cubic RuSi(100) on top of cubic PbTe(100); r2SCAN+rVV10; work of separation: 1.60 J/m²; shortest distance across: 2.67 Å; interface dipole: 0.151 eV
SrCr₃Ti₄O₁₂ (Im3̄); r2SCAN+U; mean Bader basin volume (Sr): 13.9 Å³; mean Bader basin volume (Cr): 10.4 Å³; mean Bader basin volume (Ti): 6.8 Å³; mean Bader basin volume (O): 11.6 Å³
MgAg₂Sn (P4/mmm), In at the Sn position (In_Sn), 1 of 8 replaced; HSE12s; density of states within about 0.4 eV of the Fermi level: 0.257 states/eV per atom
Au2InSb (R-3m); r2SCAN; resistivity times mean free path along worst axis: 8.50 ×10⁻¹⁶ Ω m²
Sr₂PtHfO₆ (P2₁/c), (010)-oriented surface, top layer 2 O, then Sr₂PtHfO₂, from the bulk band edges; r2SCAN; surface ionization energy: 5.62 eV
Zr₃Mn₃Co₃Si₂Ge (Imm2); r2SCAN-L (remark: doubtful: it includes the strain energy of another functional's geometry); formation energy: -0.31 eV/atom
Ba4LaTiNb3O15 (P3m1); r2SCAN; energy above hull: 15 meV/atom; cohesive energy: 6.57 eV/atom; density: 6.25 g/cm³
Hg₂Li₂SrP₂ (R3̄m); MACE-MPA-0 (machine-learned potential); volume: 21.5 Å³/atom
omega-phase Zr; HSE06; volume: 23.0 Å³/atom [experiment: Zr (Im-3m): volume 23.72 Å³/atom (diffraction)]
TiNb11 (Cmmm), -3% uniaxial strain along [100]; PBEsol; density of states within about 0.4 eV of the Fermi level: 1.414 states/eV per atom
Mn₃PSe₈ (R3̄m); r2SCAN+rVV10; rms displacement along one axis at 0 K (Mn): 0.042 Å; rms displacement along one axis at 0 K (P): 0.050 Å; rms displacement along one axis at 0 K (Se): 0.042 Å
double perovskite Ca₃WO₆, native O interstitial (Oᵢ); r2SCAN with HSE06 band edges (remark: further charges may be stable); zero phonon line (hole capture at charge -2): 2.88 eV; relaxation energy (hole capture at charge -2): 1.24 eV; emission peak if radiative (hole capture at charge -2): 1.65 eV; emission width at 300 K (hole capture at charge -2): 0.66 eV
YMn₈Fe₄ (Cm); r2SCAN; theoretical band gap: 0.00 eV
Sr2Pd3P3 (Immm); PBEsol; density of states within about 0.4 eV of the Fermi level: 0.380 states/eV per atom
Sr₇NbSi₂N₉ (P2₁/m); r2SCAN; electron effective mass: 0.71 m_e
Y₂CdGe₂ (P4/mbm); r2SCAN + spin-orbit coupling (remark: The undoped crystal's own electrons and holes change the coefficient by 10 μV/K or more up to 10²¹ per cm³ at 300 K, up to 10²¹ at 600 K and up to 10²¹ at 900 K, and the second set's often at heavier doping and lower temperature too. Those values, of which some even have their sign reversed, hang on the overlap, and on giving electrons and holes the same relaxation time. r2SCAN can close a real gap. HSE06 gives these bands no gap); undoped Seebeck coefficient with scattering by density of states (300 K): -2 μV/K; undoped Seebeck coefficient with scattering by density of states (600 K): 0 μV/K; undoped Seebeck coefficient with scattering by density of states (900 K): 3 μV/K
BaCa2(AsO4)2 (R-3); HSE06; electronic permittivity: 3.10; lowest optical vibration at Γ: 79 cm⁻¹; highest vibration at Γ, with the longitudinal shift: 915 cm⁻¹
CuMg₂InS₄ (I4̄2m), 300 K; r2SCAN; frequency below which heat is carried in 100 nm grains (50%): 56 cm-1; frequency below which heat is carried in 100 nm grains (90%): 135 cm-1
YPtF7 (P21/c); r2SCAN; formation energy: -2.85 eV/atom
ordered Cr₃Sn₀.₅Ge₀.₅ (P6̄m2), superlattice with 1/1 periodicity; SCAN; density of states within about 0.4 eV of the Fermi level: 0.994 states/eV per atom
L12 PtPd3 (Pm-3m); PET-MAD-S 1.6 (machine-learned potential); lowest optical phonon at the zone centre (negative if imaginary): 134.2 cm⁻¹
AgCuIn2Te4 (I-4); r2SCAN and r2SCAN+rVV10; electronic permittivity: 11.0; ionic permittivity: 2.31; refractive index: 3.32; birefringence: 0.025; reflectance below the gap: 0.289; electronic polarisability: 46.4 Å³ per formula unit
In2Te2S (C2/m); r2SCAN + spin-orbit coupling; undoped conductivity over relaxation time (best conducting, 900 K): 0.0026 ×10¹⁸ per Ω m s; undoped conductivity over relaxation time (second, 900 K): 0.00062 ×10¹⁸ per Ω m s
TlBeInF4 (P21/m); r2SCAN shifted to the HSE06 gap; theoretical onset above band gap: 0.36 eV; onset of direct absorption at 10 per μm: 2.84 eV; direct absorption at 589 nm: 0.00 per μm; efficiency of an ideal solar cell 0.5 μm thick by direct absorption: 5.6 %